Simulation summary

Calculations on orthorhombic SrLu2O4 (strontium lutetium oxide) in Pnma, #62 with an estimate of Ce³⁺'s light (r²SCAN+U ΔSCF and a learned potential's force constants) yield a predicted Stokes shift ΔS of the Ce³⁺ activator of 0.31 eV and an estimated bandwidth of each component of the Ce³⁺ emission doublet at 300 K of 233 meV.
With an estimate of Ce³⁺'s light (PBEsol ΔSCF and a learned potential's force constants), we obtain for barytocalcite barium calcium carbonate a predicted Stokes shift ΔS of the Ce³⁺ activator of 0.18 eV and an estimated bandwidth of each component of the Ce³⁺ emission doublet at 300 K of 179 meV.
With an estimate of Ce³⁺'s light (r²SCAN+U ΔSCF and a learned potential's force constants), we obtain for La9Al5S21 in R3 a predicted Stokes shift ΔS of the Ce³⁺ activator of 0.22 eV and an estimated bandwidth of each component of the Ce³⁺ emission doublet at 300 K of 184 meV.